Calculated properties

Mn3Si (trimanganese silicide) [Pm-3n], under 6 GPa pressure by PBEsol+DMFT -> electronic specific heat coefficient Cel/T 31.044 mJ/(mol K²); vs observed: Mn3Si (Fm-3m): Sommerfeld coefficient = 68.8 mJ/(mol K²) (roughly, at low temperatures, from the heat capacity, on a polycrystal)
Au3Yb [Pmmn] by DFT (r2SCAN) -> hull distance 0.0 meV atom⁻¹, E_coh 3.75 eV per atom, density of states at the Fermi energy 1.21 per eV per atom, bare Sommerfeld coefficient 11.40 mJ/(mol K²), calculated density 16.16 g cm⁻³, ΔHf (incl. SOC) -0.692 eV per atom
SnPtPd4 [Cmmm] by DFT (r2SCAN) -> hull distance 33 meV atom⁻¹, E_coh 4.54 eV per atom, density of states at the Fermi energy 0.57 per eV per atom, bare Sommerfeld coefficient 8.10 mJ/(mol K²), calculated density 13.03 g cm⁻³, ΔHf (incl. SOC) -0.308 eV per atom
ordered TiW0.5Mo0.5Co4 [P3m1], under 6 GPa pressure by PBEsol+DMFT -> electronic specific heat coefficient Cel/T 38.112 mJ/(mol K²)